The element rhodium has an electron affinity of 1.14 eV.

In the gas phase, lead has an electron affinity of 0.36 eV as a free atom.

The electron affinity of zinc is not positive, as its atom forms no stable anion.

What is the electron affinity of germanium? It is 1.23 eV.